DFT results

Cd3SSe2 (space group #44) by r2SCANh → computed minimum direct band gap 1.693 eV
Ag5BiO4 (space group P21/c), (10-1) surface, ending in half a plane of Ag over O, O, Ag2Bi, Ag2O4, Ag2Bi, O, O and 4 Ag by r2SCAN meta-GGA → E_surf 0.63 J/m^2
Mg3Zn3Y4Mn2 (space group I4/mmm) by AM05 → net magnetization 0.56 μB per atom
film of Pt2Si(112) on CaO(100), fit 2 by r2SCAN+rVV10 (remark: this method failed a lab check: work of separation) → interface separation energy 1.20 J/m^2
Li2TlICl2 (space group #121) by HSE06 hybrid DFT → mass per unit volume 4.195 g/cc, average nearest-neighbor distance ⟨d_NN⟩ 2.620 angstrom, lattice parameter along the a axis 5.815 angstrom, c 19.48 angstrom, average bond length from I to its 2 closest atoms 2.829 angstrom, average bond length from Cl to its 2 closest atoms 2.371 angstrom
glassy Ge24Te76 by r2SCAN+rVV10 (remark: a learned potential made the glass) → mass density ρ_m 5.318 g/cc, Young's modulus 18.153 GPa, average atomic coordination 2.557, mean bond length 2.695 angstrom, per-atom formation energy 0.074 eV/atom
K3Ce(PO4)2 (space group #11) by r2SCAN+U and HSE06 (remark: has imaginary modes) → high-frequency dielectric constant ε_∞ 2.67, refractive index (RI) 1.64, optical anisotropy Δn 0.043, electronic zero-frequency reflectivity R(0) 0.058, electronic part of the polarisability (α_el) 17.4 Å³ per formula unit, wavenumber of the highest-lying longitudinal polar phonon 1128 1/cm
Ag2Co3F8 (space group #12) by r2SCAN+U and HSE06 → wavenumber of the highest-lying longitudinal polar phonon 480 1/cm
Hf2CoCuGe2 (space group #156) by r2SCAN meta-GGA → shortest Co–Ge bond length 2.44 angstrom, shortest Cu–Ge bond length 2.44 angstrom, shortest Hf–Co bond length 2.57 angstrom, shortest Hf–Cu bond length 2.66 angstrom
Mn4CoNi3 (space group Im-3m) by r2SCAN meta-GGA → maximum atomic magnetic moment μ_max 3.62 μB, saturation magnetisation μ_0M_s 2.26 T, spin polarization ratio at the Fermi energy (absolute value) 84 %, min(E_non-FM) − E_FM 133 meV per magnetic atom
Li2AgOsCl8 (space group P-1) by r2SCAN+rVV10 → net magnetization 0.00 μB per atom
Ti3Ni4Bi4 (space group #121), at 300 K by r2SCAN meta-GGA → lattice thermal conductivity along the a axis within a single 100 nm grain 4.0 W m⁻¹ K⁻¹, lattice thermal conductivity along the b axis within a single 100 nm grain 4.0 W m⁻¹ K⁻¹, grain-interior phonon thermal conductivity parallel to c at 100 nm grain size 3.4 W m⁻¹ K⁻¹
CaYAgS3 (space group Cmcm) by r2SCAN meta-GGA → m_e* (DOS) 1.0 m_0, effective density of states at the conduction band edge at room temperature 2.6e+19 cm⁻³, CB1–CB2 separation 0.16 eV, hole effective mass m_h* 0.99 m_0, hole density-of-states effective mass 1.1 m_0, effective density of states for holes at room temperature 3e+19 cm⁻³
KCdSb (space group P4/nmm), Tm on Cd's site, in the growth that favours it most by r2SCAN+rVV10 with HSE06 band edges (remark: further charges may be stable) → defect formation energy at the valence band maximum (q = +1) -0.09 eV, defect formation energy at the valence band maximum (q = 0) 0.27 eV
L12 Ni3In by r2SCAN meta-GGA → atomic volume 12.6 Å³ per atom
KScO2 (space group #166), Ba substituting for K (Ba_K), in the growth that favours it most by r2SCAN with HSE06 band edges (remark: further charges may be stable) → defect formation energy at the valence band maximum (q = +1) -2.71 eV
Ag2HgAl2 (space group #139) by r2SCAN+rVV10 → unscreened plasma frequency along a 8.87 eV, b-axis plasma energy ħω_p 8.87 eV, Drude plasma frequency for E ∥ c 6.13 eV, largest plasma energy ħω_p along any direction 8.87 eV
Ce2SiO4Se (space group Pbcm) by r2SCAN+U → O 2p PDOS per atom integrated over occupied states 4.9, centroid of the occupied O 2p PDOS (E_VBM = 0) -4.96 eV, Se 4p PDOS per atom integrated over occupied states 4.7, centroid of the occupied Se 4p PDOS (E_VBM = 0) -1.70 eV
K3Cu2Br2Cl5 (space group #139) by r2SCAN+U+rVV10 → average Bader volume of K 20.6 Å³, average Bader volume of Cu 10.5 Å³, average Bader volume of Br 41.6 Å³, average Bader volume of Cl 25.9 Å³
KEuO2 (space group #194), 151Eu Mössbauer effect by r2SCAN meta-GGA → isomer shift at Eu nuclei (EuF3 standard) 1.5 mm/s
AuZn (space group P4/nmm) by r2SCAN meta-GGA → atomic volume 16.2 Å³ per atom [experiment: AuZn (Pm-3m): volume = 15.58 Å³/atom (diffraction)]
C24H20BrNO3 (space group #1) by r2SCAN+rVV10 → average Bader volume of C 10.1 Å³, average Bader volume of H 6.5 Å³, average Bader volume of O 15.7 Å³, average Bader volume of N 10.9 Å³, average Bader volume of Br 37.2 Å³
Li5Mn3Cr2O10 (space group #2) by r2SCAN+U → conduction-band effective mass 5.40 m_0
GaAlO2 (space group #166), -1.2% uniaxial strain along [1-100] by PET-MAD-S 1.6 (machine-learned potential) → atomic volume 10.2 Å³ per atom
LiFeSi2O6 (space group #14) by r2SCAN+U (remark: without LO-TO splitting) → top zone-centre optical mode 1126 1/cm
SeS (space group C2) by r2SCAN and r2SCAN+rVV10 (remark: signs depend on the cell's orientation) → lattice-mediated part of the Pockels coefficient r63 -0.21 pm/V, lattice-mediated part of the Pockels coefficient r22 -0.77 pm/V, lattice-mediated part of the Pockels coefficient r52 -0.26 pm/V, lattice-mediated part of the Pockels coefficient r41 0.22 pm/V, lattice-mediated part of the Pockels coefficient r12 0.69 pm/V, lattice-mediated part of the Pockels coefficient r43 -0.73 pm/V
GdBiO4 (space group #15), at 600 K by r2SCAN meta-GGA → phonon frequency at which cumulative κ_lat reaches 50% of the total 57 1/cm, phonon frequency at which cumulative κ_lat reaches 90% of the total 284 1/cm
MgNi2Al (space group #225), neutral Ni on the Al site (Ni_Al), 32-atom cell by HSE06 hybrid DFT → DOS within ~0.4 eV of E_F 0.434 states/eV per atom
Sc6RhAl5 (space group #65) by r2SCAN meta-GGA → V_zz(Rh) -2.68 ×10²¹ V/m², EFG asymmetry (Rh) 0.17
glassy Ge12Sb48Te40 by r2SCAN+rVV10 (remark: a learned potential made the glass; this method failed its lab check; its conductivities tend to be low) → 100 K thermal conductivity by the Allen-Feldman (AF) method 0.142 W m⁻¹ K⁻¹, 150 K thermal conductivity by the Allen-Feldman (AF) method 0.148 W m⁻¹ K⁻¹, 200 K thermal conductivity by the Allen-Feldman (AF) method 0.150 W m⁻¹ K⁻¹, 250 K thermal conductivity by the Allen-Feldman (AF) method 0.151 W m⁻¹ K⁻¹, 400 K thermal conductivity by the Allen-Feldman (AF) method 0.152 W m⁻¹ K⁻¹, 500 K thermal conductivity by the Allen-Feldman (AF) method 0.152 W m⁻¹ K⁻¹
La2Ir3AgSb4 (space group #115) by r2SCAN meta-GGA → shortest Ir–Sb bond length 2.60 angstrom, shortest Ag–Sb bond length 2.73 angstrom, shortest La–Sb bond length 3.49 angstrom
LaPt2/InP(001) Schottky contact by r2SCAN meta-GGA → interfacial energy σ -0.06 J/m^2